Computed values

H2SO4 (sulfuric acid) (space group C2/c, #15)
functional: r²SCAN+rVV10
G-modulus: 12.5 GPa
Young's modulus (Y): 30.9 GPa
ν: 0.23
ρ: 2.24 g/cm^3
inverse volume compressibility: 17.1 GPa
universal anisotropy: 2.6

KNaCa2Cl2Br4 (space group Amm2)
functional: LDA
average volume per atom: 27.0 Å³/atom

InAs2Se6 (space group C2/c, #15), (11-2) facet
functional: r²SCAN+rVV10
E_surf: 0.19 J m⁻²

Ba3AlP3 (space group Pnma, #62)
functional: r²SCAN+rVV10
compression modulus: 38 GPa

Cu2MnGaS4 (space group I-42m, #121), at 300 K
functional: r2SCAN
remark: metallic, and in good metals electrons carry most of the heat; the lattice part leaves out scattering by electrons, so may be too high
lattice thermal conductivity along the a axis within a single 100 nm grain: 5.1 W/m·K
κ_L ∥ b (within one 100 nm grain): 5.1 W/m·K
κ_L along c in a single 100 nm grain: 4.9 W/m·K

D019 Fe3Ge (space group P6_3/mmc, #194)
functional: LDA
average DOS within approximately ±0.4 eV of the Fermi level: 0.956 states/eV per atom
DOS spin polarization near E_F: -26.68 %
largest local magnetic moment (spin contribution): 2.056 μB
observed: ordered moment 2 μB (hexagonal kagome, Mn3Sn type, for Fe)

K3AsS3 (potassium thioarsenite) (space group P2_13, #198)
functional: r²SCAN+rVV10 and r²SCAN
C11: 33.6 GPa
C12: 12.9 GPa
C44: 10.1 GPa

Ag2ZnGeSe4 (space group I-4), temperature: 300
functional: r2SCAN
c-axis phonon thermal conductivity κ_ph at room temperature (Boltzmann transport equation, r²SCAN meta-GGA): 0.49 W/m·K

Zr5Pb3/GaN(000-1) stack
functional: r2SCAN
γ_int: 0.23 J m⁻²

Bi3SbSeTe5 (space group Pm)
functional: HSEsol
computed bandgap: 0.52 eV

La3CuGeSe7 (space group P63), N on Se's site, site 6c at 0.1 0.58 0.26
functional: r²SCAN+rVV10 with HSE06 band edges
ε(0/1−) − E_v: 0.41 eV
E_c − ε(0/1−): 1.73 eV

InAlPAs (space group P3m1, #156), +3% uniaxial strain along [1-100], other dimensions held
functional: r2SCAN
computed bandgap: 1.14 eV

Na3PaSn2S6 (space group C2/m, #12)
functional: HSE06
computed bandgap: 2.00 eV

CsVO3 (cesium metavanadate) (space group Pbcm, #57)
functional: MS2
heat of formation: -2.42 eV/atom

Mg3Ir2PdIn3 (space group P-62m)
functional: r2SCAN
interband ε_2 at 3 eV: 12
interband ε_2 at 5 eV: 6.2

LiHfPtGa (space group F-43m, #216)
functional: r2SCAN
heat of formation: -0.92 eV/atom